{"formula": "monoclinic K2CoTiO4", "sg": "C2/m", "xc": "r2SCAN+U", "E_f [eV/atom]": -2.2}
{"formula": "rhombohedral CuFe(BO3)2", "sg": "R-3", "xc": "r2SCAN+U", "maximum local magnetic moment [Bohr magnetons]": 4.00, "μ0M [T]": 0.40, "energy of the lowest non-ferromagnetic order relative to the ferromagnetic state [meV per magnetic atom]": -154}
{"formula": "Al2AsP", "sg": "R-3m", "xc": "PBEsol", "volume [Å3/atom]": 17}
{"formula": "NaCl-type potassium bromide", "xc": "PBE", "theoretical Eg^dir [eV]": 4.299, "experimental value": "band gap 7.4 eV"}
{"formula": "tetragonal MgRhH", "sg": "P4/mmm", "xc": "r2SCAN", "electrical resistivity at 300 K [uOhm cm]": 5}
{"formula": "tetragonal SrNi2Si2", "sg": "I4/mmm", "xc": "r2SCAN", "magnetic moment [μB per atom]": 0.0}
{"formula": "cubic Mo3TiN4", "sg": "Pm-3m", "xc": "r2SCAN", "remark": "without LO-TO splitting", "maximum zone-center phonon frequency (no LO-TO splitting) [cm⁻¹]": 445}
{"formula": "cubic boron phosphide", "xc": "PBE", "theoretical Eg^dir [eV]": 3.433, "experimental value": "BP (F-43m): smallest direct gap 4.25 eV (film, photo- and electroreflectance)"}
{"formula": "hexagonal potassium sulfide (K2S)", "sg": "P63/mmc", "xc": "HSEsol", "magnetic moment [μB per atom]": 0.0}
{"formula": "cubic Li3AuTe2", "sg": "Pn-3m", "xc": "r2SCAN", "mass per unit volume [g/cc]": 5.63, "energy above the convex hull of competing phases [meV/atom]": 64, "E_coh per atom [eV/atom]": 2.97, "DOS at EF [per eV per atom]": 0.02}
{"formula": "orthorhombic KLuSnO4", "sg": "Pnma", "xc": "r2SCAN+rVV10", "mass per unit volume [g/cc]": 6.96, "energy above the convex hull of competing phases [meV/atom]": -2, "E_coh per atom [eV/atom]": 5.55}
{"formula": "hexagonal InHf4N3", "sg": "P63/mmc", "xc": "r2SCAN", "volume [Å3/atom]": 14}
{"formula": "monoclinic GeBrCl", "sg": "Pc", "xc": "optB86b-vdW", "magnetic moment [μB per atom]": 0.0}
{"formula": "trigonal CuZn4PS3", "sg": "P3m1", "xc": "r2SCAN", "mass per unit volume [g/cc]": 4.49, "energy above the convex hull of competing phases [meV/atom]": 33, "E_coh per atom [eV/atom]": 3.14}
{"formula": "trigonal Sc2PI2", "sg": "P-3m1", "xc": "LDA", "magnetic moment [μB per atom]": 0.0}
{"formula": "Ag3B5O9", "sg": "P212121", "xc": "r2SCAN", "shear modulus G [GPa]": 47, "Young's modulus [GPa]": 119}
{"formula": "GaTe", "sg": "R3m", "case": "sheet, 3 layers", "xc": "LDA", "remark": "doubtful: it includes the strain energy of another functional's geometry", "energy of cleavage [J m⁻²]": 0.2}
{"formula": "W2MoSi3Ge3", "sg": "C2", "xc": "PET-MAD-S 1.6+D3(BJ) (machine-learned potential)", "volume [Å3/atom]": 14}
{"formula": "cotunnite-type lead bromide", "sg": "Pnma", "xc": "r2SCAN", "me* [m_0]": 0.80}
{"formula": "monoclinic PbGeSi6C6Sn2", "sg": "Pm", "case": "2D sheet, 1 layer", "xc": "rVV10", "energy of cleavage [J m⁻²]": 0.4}
{"formula": "orthorhombic Sr2NdZn6", "sg": "Imma", "xc": "r2SCAN", "remark": "4f levels left out", "theoretical energy gap [eV]": 0.0}
{"formula": "rhombohedral CaMg4SiSb2", "sg": "R-3m", "xc": "r2SCAN", "theoretical energy gap [eV]": 0.8}
{"formula": "Ba3Zr2O7", "sg": "I4/mmm", "xc": "r2SCAN", "theoretical Kane parameter Ep for the transition across the lowest direct bandgap [eV]": 0.00}
{"formula": "orthorhombic Zr3O", "sg": "Cmc21", "xc": "r2SCAN", "theoretical energy gap [eV]": 0.0}
{"formula": "triclinic MgBe3V8O24", "sg": "P1", "case": "temperature: 800", "xc": "PET-MAD corrected by r2SCAN, by classical dynamics", "mean coefficient of linear thermal expansion between 300 and 800 K [10⁻⁶/K]": -5.2}
{"formula": "rock-salt TiC", "sg": "Fm-3m", "case": "+3.38% shear strain between [110] and [001]", "xc": "MEAM (force field)", "minimum optical phonon frequency ω_min at the Γ point (imaginary modes negative) [cm⁻¹]": 683.0}
{"formula": "monoclinic Na3B3O4(OH)4", "sg": "Cc", "xc": "r2SCAN+rVV10", "mass per unit volume [g/cc]": 2.34, "energy above the convex hull of competing phases [meV/atom]": 0, "E_coh per atom [eV/atom]": 5.05}
{"formula": "rhombohedral Ag2La2MgTe5", "sg": "R3m", "xc": "r2SCAN+rVV10", "magnetic moment [μB per atom]": 0.0}
{"formula": "trigonal CdZnSe2", "sg": "P3m1", "xc": "HSE06@PBE", "theoretical Eg^dir [eV]": 1.559, "experimental value": "CdZnSe2 (alloy, F-43m): band gap 2.1 eV (experimental value quoted from Adachi's 2009 compilation)"}
{"formula": "NaH", "sg": "Fm-3m", "xc": "PBE", "hole effective mass (harmonic mean over directions) [m_0]": 1.482, "isotropic shear modulus μ (Hill approximation) [GPa]": 19.27, "E_VRH [GPa]": 45.28, "stiffness matrix element C11 [GPa]": 43.76, "stiffness matrix element C12 [GPa]": 12.93}
{"formula": "3C-silicon carbide", "case": "-2% uniaxial strain along [110]", "xc": "GFN1-xTB (tight binding)", "volume [Å3/atom]": 11, "experimental value": "unstrained SiC (F-43m): volume 10.35 Å³/atom (diffraction)"}
{"formula": "monoclinic NaGeTaO5", "sg": "C2/c", "xc": "r2SCAN", "mass per unit volume [g/cc]": 5.77, "energy above the convex hull of competing phases [meV/atom]": -10, "E_coh per atom [eV/atom]": 5.89}